First-principles data

Crystal, Symmetry, Theory, Remark, Result, experiment
Ge-II, -, WC, doubtful: it includes the strain energy of another functional's geometry, energy with respect to the hexagonal diamond structure 152.4 meV atom⁻¹, -
tetragonal Mn₂BeN₂, "I4/mmm, tetragonal", r2SCAN meta-GGA, -, atomic volume 13.8 A^3/atom, -
CuPt-type AgPt, -, PBEsol with the coupling to phonons, -, Sommerfeld coefficient 2.22 mJ/(mol K²), -
cubic Ba₃PI₃, "Pm3̄m, cubic", r²SCAN+rVV10, -, atomic volume 45.0 A^3/atom, -
beta-LiAsSe₂, -, HSE06 hybrid DFT, -, calculated smallest direct gap 1.49 eV; mass density 4.38 g/cm³; formation energy ΔE_cp relative to the most competing phases -4 meV atom⁻¹, band gap = 1.06 eV (powder)
tetragonal Ga₅Cu₂Hf, "I4/mmm, tetragonal", r2SCAN meta-GGA, -, bulk modulus B_0 112 GPa, -
tetragonal Ba₂ReO₅CN, "P4mm, tetragonal", r²SCAN+rVV10, -, mass density 5.58 g/cm³; formation energy ΔE_cp relative to the most competing phases 283 meV atom⁻¹; E_coh per atom 5.84 eV/atom, -
tetragonal MgGeAs₂, "I4̄2d, tetragonal", PBE+D3(BJ), -, atomic volume 24.8 A^3/atom, -